Simulation summary

Crystal	Space group	Case	measured	Method	Remark	Result
K3Np2O9Sr	P-3m1	-	-	r²SCAN	-	N(E_F) with SOC 0.74 per eV per atom
Zr0.66Si0.15Al0.1Ti0.09O1.95 glass	-	-	-	r2SCAN+rVV10	a learned potential made the glass	k_min(300 K) in the Cahill-Pohl model 1.1 W/m-K; high-T Cahill-Watson-Pohl minimum thermal conductivity 1.3 W/m-K; speed of sound (longitudinal) 5.93 km s⁻¹; transverse sound velocity 3.11 km s⁻¹
Cu4Hf3Sn2	P-62m	-	-	r²SCAN	-	unscreened intraband plasma energy 2.01 eV; smallest eigenvalue of the unscreened plasma frequency tensor 1.77 eV; lowest plasmon frequency 14.98 eV; solar-weighted absorptance of an optically thick sample 47 %; fraction of daylight transmitted by a 10-nm-thick film 21 %; width of the photon-energy range with hyperbolic dispersion 0.00 eV
rock-salt NaH(100)/tetragonal Sr4As2O(001), lattice match 2	-	-	-	r2SCAN+rVV10	-	separation work 0.433 J/m2; shortest interfacial contact distance 2.49 angstrom; interface dipole (ID) -0.816 eV
R3m InSe(0001) on Cmcm CaSO4(100)	-	-	-	r2SCAN+rVV10	-	separation work 0.23 J/m2; shortest interfacial contact distance 3.14 angstrom; interface dipole (ID) -0.05 eV
AcCuF6	C2/m	at 7.5 GPa	-	SevenNet-0 (machine-learned potential)	-	atomic volume 12.1 A^3/atom
FeGa2Se2S2	C2	-	-	r²SCAN	-	elastic stiffness C44 36.8 GPa; elastic stiffness C55 16.8 GPa; elastic stiffness C66 36.1 GPa; elastic stiffness C15 0.6 GPa; elastic stiffness C25 -0.9 GPa; elastic stiffness C35 1.6 GPa
Ta9S8	P1	-	-	PET-OMat-S (machine-learned potential)	-	atomic volume 18.1 A^3/atom
CaNpO6V	C2/c	-	-	r²SCAN	-	energy above the convex hull 67 meV per atom; cohesive energy 6.19 eV atom⁻¹; mass per unit volume 5.29 g cm⁻³; formation energy with SOC -3.071 eV atom⁻¹
Br8NpPb2Rb	P2/m	-	-	HSE	-	calculated E_g^dir 3.04 eV
ClEuO3Ti	C2/m	-	-	r²SCAN	-	elastic stiffness C44 32.5 GPa; elastic stiffness C55 43.8 GPa; elastic stiffness C66 37.8 GPa; elastic stiffness C15 -20.5 GPa; elastic stiffness C25 3.0 GPa; elastic stiffness C35 -6.0 GPa
SrIr2As2	I4/mmm	Si substituting for As, 1 in 10	-	HSE	-	density of electronic states g(E) within roughly 0.4 eV on either side of the Fermi level 0.311 states/eV per atom
Cu3GeZn	R-3m	-	-	r²SCAN	-	mean Cu Bader volume 12.3 Å3; mean Zn Bader volume 14.3 Å3; mean Ge Bader volume 18.2 Å3
Er5In4Ni2	Pbam	-	-	r²SCAN	-	DOS at the Fermi level 0.57 per eV per atom
Al5IrSr	P4/mmm	-	-	r²SCAN	-	real part of the dielectric constant at a wavelength of 633 nm -3.7; absorptive part ε_2 of the complex permittivity for 633 nm light 24
L12 CrNi3	-	uniaxially strained by -2% along [001]	-	MEAM (force field)	-	strain energy E_s 1.708 meV per atom; σ_uniaxial (tensile > 0) -2.419 GPa
Al7GeSr2	P4/mmm	(001)-oriented surface, another termination	-	r²SCAN	-	surface energy per unit area 0.71 J/m2
Ba2InS5Sc	Cmc21	-	-	r2SCAN+rVV10	-	effective mass of electrons 0.62 m_e
AlBP2	Pmn21	uniaxially strained by +1.6% along [001]	-	MACE-MPA-0 (machine-learned potential)	-	strain energy E_s 1.550 meV per atom; σ_uniaxial (tensile > 0) 1.957 GPa
AsLa2P3Pd4	P-4m2	-	-	r²SCAN	-	magnitude of C_Q(As) 88.9 MHz; highest As NQR frequency 44.4 MHz
CaRh2GaGe	P4/nmm	-	-	r²SCAN	-	principal EFG component V_zz at the Ca site 0.73 ×10²¹ V/m²; EFG asymmetry parameter η at the Ca site 0.00; magnitude of C_Q(Ca) 0.722 MHz; highest Ca NQR frequency 0.155 MHz; principal EFG component V_zz at the Ga site -1.27 ×10²¹ V/m²; EFG asymmetry parameter η at the Ga site 0.00
lanthanum fluoroselenide	P63/mmc	-	band gap = 2.81 eV (powder, diffuse reflectance)	HSE	-	calculated energy band gap 2.62 eV
Na3RbSn2Zn2	Pm	-	-	r²SCAN	-	atomic volume 29.9 A^3/atom
BaSnSb2S6	P21/m	-	-	r2SCAN+rVV10	-	atomic volume 24.0 A^3/atom
Mn2O6SnZn	R3	-	-	r2SCAN+U and HSE06	-	maximum thickness-shear electromechanical coupling coefficient k² 2.3 %; maximum clamped-film piezoelectric constant e_31,f 0.76 C/m2; largest piezoelectric energy harvesting (PEH) figure of merit 4.2 GPa
Au3Ca4Ge	I4/mmm	-	-	r²SCAN	-	unscreened intraband plasma energy 4.12 eV; smallest eigenvalue of the unscreened plasma frequency tensor 2.61 eV; lowest plasmon frequency 11.66 eV; localised surface plasmon Q factor (−ε_1/ε_2) for 633 nm light 1.6; solar-weighted absorptance of an optically thick sample 32 %; fraction of daylight transmitted by a 10-nm-thick film 50 %
Ba4B2ON4	Cmce	electrons	-	r2SCAN with spin–orbit coupling	-	thermoelectric power (TEP) at 900 K with doping of 1e+18 per cubic centimetre -736 uV/K; thermoelectric power (TEP) at 900 K with doping of 1e+19 per cubic centimetre -537 uV/K; thermoelectric power (TEP) at 900 K with doping of 1e+20 per cubic centimetre -339 uV/K; thermoelectric power (TEP) at 900 K with doping of 1e+21 per cubic centimetre -147 uV/K
Nb4S3Se5	P3m1	uniaxially strained by -2.4% along [1-100]	-	r2SCAN+D3(BJ)	-	atomic volume 21.0 A^3/atom
CrCs2N5O15	P3221	-	-	r2SCAN+U	-	2p-projected electron count per O site in the occupied bands 4.5; VBM-referenced center of mass of the occupied O 2p partial DOS -3.17 eV
PbCl2-type tin dichloride	-	-	a = 7.793, b = 4.43, c = 9.207 Å (diffraction, on the paper's own axes)	PBE0	-	cell length a 8.176 angstrom; lattice parameter b 4.272 angstrom; c-axis length 10.293 angstrom
AlFeO6Sr2	P4/mmm	-	-	r2SCAN+U	without LO-TO splitting	highest phonon wavenumber at q = 0 (without LO–TO splitting) 635 cm^-1
Bi7C12Fe8La21	Fm-3m	-	-	r²SCAN	-	N(E_F) with SOC 0.48 per eV per atom